First-principles data

| formula | space group | case | functional | remark | result | measured |
|---|---|---|---|---|---|---|
| CaP₃O₉ | C222₁, orthorhombic | - | r²SCAN | - | effective mass of holes in the a direction 8.8 mₑ; hole mass parallel to the c-axis 8.9 mₑ; hole effective mass along the b axis 11 mₑ | - |
| C₅H₁₃ClN₂O₂ | P2₁, monoclinic | - | r2SCAN+rVV10 | - | electron effective mass m* 7.40 mₑ | - |
| copper lanthanum oxide (CuLaO₂) | R3̄m, rhombohedral | - | HSE06 | - | calculated lowest direct bandgap 3.796 eV | - |
| KBaVO4 | Pnma | - | r²SCAN | has imaginary modes | ε_∞ 3.19; ionic part of the relative permittivity 8.00; index of refraction (n) 1.79; birefringence 0.038; optical reflectivity at photon energies below E_g 0.080; electronic polarizability 12.0 Å³ per formula unit | - |
| intermetallic Zr₃PtAu₂Al₃ | P6̄2m, hexagonal | - | r²SCAN | - | G-modulus 75.8 GPa; E-modulus 195 GPa; Poisson's ratio 0.29; density ρ 9.55 g/cm3; inverse volume compressibility 152 GPa; universal anisotropy index A^U 0.33 | - |
| D03 FeCo₃ | - | - | PBEsol | - | room-temperature resistivity 3.7 uOhm cm | - |
| barium gold tin antimonide (Ba₂Au₆SnSb) | C2/m, monoclinic | - | r²SCAN | - | formation energy -0.52 eV per atom | - |
| intermetallic HfZrZn₂In | Amm2, orthorhombic | - | r²SCAN | - | absorptive part ε_2 of the interband dielectric function averaged from 800 to 2500 nm 28 | - |
| intermetallic La₃Pt₇Au₂ | R3̄m, rhombohedral | - | r²SCAN | - | ħω_p 2.72 eV; RMS Fermi velocity 3.13 ×10⁵ m/s; λ × ρ_0 23.3 ×10⁻¹⁶ Ω m²; minimum plasma frequency 2.57 eV; highest plasma frequency ω_p in any direction 3.01 eV; ρλ product along the best axis 18.5 ×10⁻¹⁶ Ω m² | - |
| scandium zinc tin oxide (Sc₂ZnSnO₆) | R3, rhombohedral | - | PBEsol | - | min. optical phonon freq. at Γ (imag. as negative) 113.0 cm⁻¹; mean clamped-ion dielectric constant 4.731; static refractive index n(0) averaged over directions 2.175; extraordinary minus ordinary refractive index -0.058 | - |
| MAB phase Mn₂AlB₂ | Cmmm, orthorhombic | - | r²SCAN | - | maximum on-site magnetic moment 2.39 μ_B; magnetization 0.00 T; abs((N_↑ − N_↓)/(N_↑ + N_↓)) at E_F 0.00 %; magnetic energy difference ΔE = E_other − E_FM (lowest-energy other order) -126 meV per magnetic atom | ordered moment 0.71 μB (for Mn, at 1.6 K, by neutron diffraction) |
| potassium silver protactinium selenide (KAgPaSe₃) | Cmcm, orthorhombic | - | HSE06 | - | calculated smallest valence-to-conduction band separation at the same k-point 2.43 eV | - |
| lithium niobium oxide (LiNb₂O₅) | Cmcm, orthorhombic | - | r²SCAN | - | arithmetic mean of the phonon frequencies 363 cm⁻¹; Debye temperature from the mean phonon frequency 697 K; max. phononic bandgap width 51 cm⁻¹; zero-point energy 67.6 meV atom⁻¹; specific heat c_v at 298 K 0.557 J g⁻¹ K⁻¹ | - |
| cesium technetium oxide (Cs₂TcO₄) | Pnma, orthorhombic | - | r²SCAN | - | ΔE_hull 0.0 meV atom⁻¹; cohesive energy 4.58 eV per atom; density ρ 4.45 g/cm3 | - |
| yttrium gallium germanide (Y₄Ga₁₂Ge) | Im3̄m, cubic | - | r²SCAN | - | real part of the dielectric function at 633 nm -18; ε_2 at 633 nm 31 | - |
| BiI3 | P-31m | - | r2SCAN+SOC | The undoped crystal's own electrons and holes change the coefficient by 10 μV/K or more up to 10¹⁸ per cm³ at 900 K, and the second set's often at heavier doping and lower temperature too. Those values hang on the gap, and on giving electrons and holes the same relaxation time. r2SCAN usually makes a gap too narrow. HSE06 gives these bands a gap of 1.53 eV | intrinsic Seebeck coefficient at 900 K -508 uV/K | - |
| Sr₂ZnPAs | Cmc2₁, orthorhombic | (100) face, 6.3 Å thick | GAM | - | surface ionization energy 3.45 eV | - |
| Sc₃RuGa₂Al₂Zn | Amm2, orthorhombic | - | LDA | - | electronic density of states near the Fermi level (within about 0.4 eV) 0.700 states/eV per atom | - |
| potassium strontium yttrium bromide (KSr₂YBr₈) | P2/m, monoclinic | - | r2SCAN+rVV10 | - | electric field gradient V_zz at K 1.38 ×10²¹ V/m²; EFG asymmetry (K) 0.99; magnitude of C_Q(K) 2.02 MHz; highest K NQR frequency 1.16 MHz; electric field gradient V_zz at Sr -1.97 ×10²¹ V/m²; EFG asymmetry (Sr) 0.84 | - |
| scandium chromium telluride (ScCr₅Te₉) | P3̄, trigonal | - | r2SCAN+rVV10 | the magnetic order is undecided | net magnetic moment μ 0.41 Bohr magnetons per atom | - |
| intermetallic U₃Pt₄ | R3̄, rhombohedral | - | r²SCAN | - | local magnetic moment on U 2.22 μ_B | - |
| Ba4Mn3HfO12 | R-3m | at 300 K | r2SCAN+U | - | median free path ℓ of the phonons that carry heat 38 nm; median v_g of heat-carrying phonons 2.8 km s⁻¹; median relaxation time τ of the heat carriers 13 ps | - |
| thallium lead protactinium chloride (Tl₂PbPaCl₈) | Pmmm, orthorhombic | - | r2SCAN+rVV10 shifted to the HSE06 gap | - | photon energy at which the direct absorption coefficient reaches 1 μm⁻¹ 4.23 eV; calculated onset energy in excess of the band gap E_g 1.15 eV; photon energy at which the direct absorption coefficient reaches 10 μm⁻¹ 5.32 eV; α at 589 nm (direct transitions only) 0.00 per μm; ideal solar cell efficiency η (thickness L = 0.5 μm, direct absorption) 0.4 % | - |
| Nb₄Ge₂C | Pbam, orthorhombic | - | r²SCAN | - | real part of the dielectric function at 633 nm 7.9; ε_2 at 633 nm 22 | - |
| Ba₂Nb₅O₉(001)/MgAl₂O₄(100) Schottky contact | - | - | r2SCAN+rVV10 with HSE06 band edges | this method failed a lab check: a barrier's change between two metals on one substrate | n-type Schottky barrier height 1.85 eV; p-type Schottky barrier height 5.42 eV | - |
| intermetallic La₂RuIn | Amm2, orthorhombic | - | r²SCAN | - | volume 27.9 Å³ per atom | - |
| intermetallic MnPt₂PdCo₂ | P4mm, tetragonal | - | PBEsol | - | net magnetic moment μ 1.06 Bohr magnetons per atom | - |
| Na₄InSbO₆ | C2, monoclinic | - | r²SCAN | - | electron DOS effective mass 0.36 mₑ; N_C (300 K) 5.4e+18 per cm³; gap to the next-higher conduction band 3.78 eV; effective mass (holes) 12 mₑ; m_dh* 23 mₑ; N_V (300 K) 2.7e+21 per cm³ | - |
| SbSe₂ | C2/m, monoclinic | +2% equibiaxial strain in (001) | LDA | - | calculated lowest direct bandgap 0.812 eV | - |
| NiPt(CN)₆ | Fm3̄m, cubic | - | r2SCAN shifted to the HSE06 gap | - | photon energy at which the direct absorption coefficient reaches 10 μm⁻¹ 6.17 eV; α at 589 nm (direct transitions only) 0.00 per μm; ideal solar cell efficiency η (thickness L = 0.5 μm, direct absorption) 0.0 % | - |
| NiTa₀.₅Sb₁.₅O₆ | P4₂/mnm, tetragonal | statistically disordered mixed crystal | r2SCAN+U | - | volume 11.2 Å³ per atom | - |
| Rb₂AsCl₃F₂ | P1̄, triclinic | - | r2SCAN+rVV10 | - | electron effective mass m* 1.30 mₑ | - |